First-principles data

1. Ga$_2$AlAsTe$_3$ (space group Cc): HSE06 mean atomic volume 29.1 A^3/atom
2. Y$_5$HfZn$_6$ (space group Immm): r²SCAN mean atomic volume 21.6 A^3/atom
3. CuP2 (space group P21/c): PBE0 mean atomic volume 16.2 A^3/atom [experiment: volume 16.14 Å³/atom (diffraction)]
4. Sc$_3$Au$_2$Ga$_4$ (space group C2/m): r²SCAN mean atomic volume 18.2 A^3/atom
5. Dy$_{30}$O$_{43}$(SO$_2$) (space group P$\bar{1}$), no spin: r²SCAN mean atomic volume 13.8 A^3/atom
6. RbTl$_2$InCl$_4$ (space group P2/m): r²SCAN+rVV10 mean atomic volume 32.7 A^3/atom
7. TaVO$_5$ (space group Pnma): r²SCAN mean atomic volume 16.4 A^3/atom [experiment: volume 16.19 Å³/atom (diffraction)]
8. Tl$_2$BeSnF$_6$ (space group P1): r²SCAN mean atomic volume 17.9 A^3/atom
9. TiNbRu2 (space group R-3m): r²SCAN mean atomic volume 15.1 A^3/atom
10. In$_2$GaAl$_3$P$_6$ (space group P31m): GGA-PBEsol mean atomic volume 21.9 A^3/atom
11. KNa$_4$CuO$_2$Se (space group P4/mmm): r²SCAN+rVV10 mean atomic volume 20.4 A^3/atom
12. Ta$_6$Nb$_5$Au (space group Immm): r²SCAN mean atomic volume 17.9 A^3/atom
13. C$_9$H$_7$NOS$_2$ (space group P2$_1$/c): r²SCAN+rVV10 mean atomic volume 10.9 A^3/atom
14. Sr$_7$Ru$_6$O$_{21}$ (space group R3): r²SCAN mean atomic volume 12.4 A^3/atom
15. Sc$_6$Ni$_2$Ge (space group Immm): r²SCAN mean atomic volume 19.5 A^3/atom
16. Sc2Mn17C3 (space group P1): r²SCAN mean atomic volume 13.2 A^3/atom
17. Bi$_3$AlSe$_6$ (space group R3m): LDA mean atomic volume 25.5 A^3/atom
18. Zr2Ni2Zn3 (space group C2/m): r²SCAN mean atomic volume 15.2 A^3/atom
19. Ho$_3$Cu$_4$Ge$_4$ (space group Immm): r²SCAN mean atomic volume 17.2 A^3/atom [experiment: volume 17.33 Å³/atom (diffraction)]
20. CN (space group Pnnm), +0.5% uniaxial strain along [010]: GGA-PBEsol mean atomic volume 6.1 A^3/atom
21. yttrium dialuminide (YAl$_2$) (space group P6/mmm): r²SCAN mean atomic volume 21.0 A^3/atom
22. V$_6$RhGa (space group Pm$\bar{3}$): GGA-PBEsol mean atomic volume 13.1 A^3/atom
23. C11H11N3O6S (space group Cc): r²SCAN+rVV10 mean atomic volume 9.9 A^3/atom
24. Hg$_2$GeTe$_4$ (space group I$\bar{4}$): r²SCAN mean atomic volume 33.6 A^3/atom
25. Rb2K3AgP2 (space group P63/mmc): r²SCAN+rVV10 mean atomic volume 33.8 A^3/atom
26. ilmenite-type zinc metatitanate (space group R$\bar{3}$): SG4 mean atomic volume 10.3 A^3/atom
27. fluorite-type mercury(II) fluoride: optB86b-vdW mean atomic volume 14.5 A^3/atom [experiment: volume 14.17 Å³/atom (diffraction)]
28. γ-caesium lead iodide: HSE06 mean atomic volume 47.5 A^3/atom [experiment: volume 47.46 Å³/atom (295 K, diffraction)]
29. Ba4N2HCl (space group R-3m): r²SCAN+rVV10 mean atomic volume 25.4 A^3/atom
30. C$_{15}$H$_{19}$ClN$_2$OS (space group P$\bar{1}$): r²SCAN+rVV10 mean atomic volume 9.5 A^3/atom
31. Mg$_2$FeRh$_5$Si$_2$ (space group P4/mbm): r²SCAN mean atomic volume 14.5 A^3/atom
32. Ti$_2$P$_3$ (space group P6$_3$/mmc), no spin: r²SCAN mean atomic volume 15.3 A^3/atom